DFT results

Q: What does DFT-HSE06 give for LiAuBr₄ in P2₁/c?
A: The calculated least direct gap is 1.97 eV, the calculated band gap with spin-orbit coupling is 1.82 eV and the calculated least direct gap with spin-orbit coupling is 1.93 eV.

Task: estimate the HSE12s result for a magnesium-for-zinc substitution (site 2 of 3) in ordered Cd₀.₂₅Zn₀.₇₅O in Pm (site fraction 1/12).
Answer: calculated widest gap near the Fermi level 2.409 eV and calculated gap between filled and empty levels 2.409 eV
As measured, Cd0.25Zn0.75O (alloy, P63mc) has a band gap of 2.46 eV (film, near-band-edge luminescence).

Q: What does DFT-PBEsol give for VRh₃ in P6₃/mmc?
A: The resistivity at 300 K is 11.5 μΩ cm.

Q: What does DFT-r2SCAN give for La2C2Cl in C2/c?
A: The absorption of a small sphere in water (400 to 700 nm) is 31 μm²/μm³ and the absorption of a small sphere in water (700 to 1350 nm) is 5.2 μm²/μm³.

Q: What does DFT-r2SCAN give for YAu₄Sb in F4̄3m?
A: The electrons per atom (filled shells, Sb 5p) is 3.7 and the band centre from the Fermi level (filled shells, Sb 5p) is -3.03 eV.

Q: What does r2SCAN+rVV10 give for Zr₀.₃₈La₀.₂₉Hf₀.₁₉Nb₀.₁₄O₁.₉₂₅ glass (remark: a learned potential made the glass)?
A: The density is 6.409 g/cm³, the Young's modulus is 117.564 GPa, the mean coordination of the cations is 6.668, the mean bond length is 2.239 Å and the formation energy is -3.615 eV/atom.

Task: estimate the DFT-PBEsol result for Ga₆AlAsSb₆ in R3m (pressure: 2 GPa).
Answer: density of states within about 0.4 eV of the Fermi level 0.051 states/eV per atom

Task: estimate the DFT-r2SCAN result for Ba₂Au₃Ga₆ in P6̄2m.
Answer: colour CIELAB (L*) 79, colour CIELAB (a*) 3, colour CIELAB (b*) 4 and colour CIELAB (C*) 5

Task: estimate the DFT-r2SCAN result for TbFeSi in P4/nmm.
Answer: shear modulus 48.5 GPa, Young's modulus 124 GPa, Poisson ratio 0.28, density 7.37 g/cm³, hydrostatic bulk modulus 93.1 GPa and universal anisotropy index 0.64

Task: estimate the DFT-HSE06 result for ZrF₄·3H₂O in P2₁/c.
Answer: calculated band gap 7.41 eV

Q: What does r2SCAN+D3(BJ) give for PbZnTe2 in R3m (-1% biaxial strain in the (0001) plane)?
A: The mean electron effective mass is 0.34 electron masses.

Q: What does r2SCAN+U give for Sr₃CrSbO₇ in I4mm?
A: The nearest neighbours (Sb–O) is 1.91 Å, the nearest neighbours (Cr–O) is 1.95 Å and the nearest neighbours (Sr–O) is 2.32 Å.

Q: What does r2SCAN+rVV10 give for a tetragonal HgI₂(001)/tetragonal CdSnAs₂(100) junction?
A: The work of separation is 0.384 J/m², the shortest distance across is 2.55 Å and the interface dipole is 0.490 eV.

Task: estimate the r2SCAN shifted to the HSE06 gap result for Cu₂Sc₂O₅ in Pna2₁.
Answer: refractive index at long wavelengths 2.07, electronic permittivity 4.29, refractive index at 589 nm 2.13, birefringence at long wavelengths 0.072, birefringence at 589 nm 0.084 and Abbe number 22

Task: estimate the DFT-r2SCAN result for Y4Sc3 in C2/m.
Answer: formation energy 0.10 eV per atom

Q: What does DD-RSH-CAM give for O vacancy in KNaSmTaO5 in P4/nmm (site 8j at 0.02 0.02 0.67) (remark: further charges may be stable; 4f levels left out)?
A: The transition level above valence band (+2/0) is 5.39 eV and the transition level below conduction band (+2/0) is 1.52 eV.

Task: estimate the SOGGA result for MgHg₃SeTe₃ in R3m ((0001) biaxial strain, ε = -1.6%).
Answer: lowest optical phonon at the zone centre (negative if imaginary) 16.51 cm⁻¹

Q: What does DFT-r2SCAN give for a dilute Zn impurity in Fe₂MnAl in I4mm (remark: it replaces Mn; with a chemical potential of -0.05 eV for the replaced atom)?
A: The heat of solution from its element is -0.07 eV.

Task: estimate the DFT-r2SCAN result for a (112)-oriented surface of WMn₂B₄ in Immm.
Answer: adsorption energy of whole H2 in r2SCAN -0.44 eV

Q: What does DFT-r2SCAN give for HfZn2 on β-Ga2O3(001)?
A: The interface energy is -1.69 J/m².

Task: estimate the a search for hops corrected in HSE06 (with a learned potential, which alone relaxed some or all structures) result for MgO in Fm-3m (ion: Cu, by: interstitial, directions: 1) (remark: here with no correction for the supercell's size).
Answer: migration barrier for interstitial Cu along the easiest path, by HSE06 0.432 eV

Task: estimate the HSE06 + spin-orbit coupling result for Sr₃BN₃ in P4/mmm.
Answer: undoped conductivity over relaxation time (a, 900 K) 0.0021 ×10¹⁸ per Ω m s and undoped conductivity over relaxation time (c, 900 K) 0.0023 ×10¹⁸ per Ω m s

Q: What does DFT-r2SCAN give for a (101)-oriented surface of TcCuAl₂ in P4/mmm?
A: The work function is 4.44 eV.

Task: estimate the DFT-r2SCAN result for Mg2Rh5Si2As in P4/mbm.
Answer: field gradient Vzz (As) -0.44 ×10²¹ V/m², field gradient's asymmetry (As) 0.00, quadrupole coupling size (As) 3.34 MHz and highest NQR line (As) 1.67 MHz

Task: estimate the HSE06 + spin-orbit coupling result for p-type transport in CsLaS₂ in R3̄m.
Answer: highest power factor over relaxation time (300 K) 24 ×10¹⁰ W/(m K² s), highest power factor over relaxation time (600 K) 45 ×10¹⁰ W/(m K² s) and highest power factor over relaxation time (900 K) 56 ×10¹⁰ W/(m K² s)

Task: estimate the PBEsol0 result for PbHgSSe in Cm.
Answer: calculated smallest direct gap 1.989 eV

Q: What does r2SCAN with HSE06 band edges give for InGaP₂(001) covered by CuS₂ (remark: this method failed its lab check)?
A: The electron barrier is 0.28 eV and the hole barrier is 1.45 eV.

Task: estimate the DFT-r2SCAN result for La2Ta2O7F2 in C2/m.
Answer: energy above hull 0.0 meV/atom, cohesive energy 7.15 eV/atom, density 7.06 g/cm³ and formation energy with spin-orbit coupling -3.656 eV/atom

Q: What does r2SCAN+U give for CsCuAsO₄ in C2/m?
A: The electrons per atom (filled shells, As 4p) is 1.2, the band centre from the valence band top (filled shells, As 4p) is -4.59 eV, the electrons per atom (filled shells, O 2p) is 5.1 and the band centre from the valence band top (filled shells, O 2p) is -2.43 eV.

Task: estimate the DFT-r2SCAN result for Sc₃Au₉Zn₂ in Immm.
Answer: formation energy -0.53 eV per atom

Q: What does PET-OMAD-S (machine-learned potential) give for YScZn₂Ga₂ in P3̄m1?
A: The shear modulus (Hill average) is 59.65 GPa, the Young's modulus (Hill average) is 143.7 GPa, the elastic constant C11 is 181.0 GPa, the elastic constant C12 is 45.83 GPa, the elastic constant C13 is 44.27 GPa and the elastic constant C33 is 114.5 GPa.

Task: estimate the DFT-PBEsol result for B2 ScRu.
Answer: volume 15.9 Å³ per atom
When it is measured, the volume is 16.43 Å³/atom (diffraction).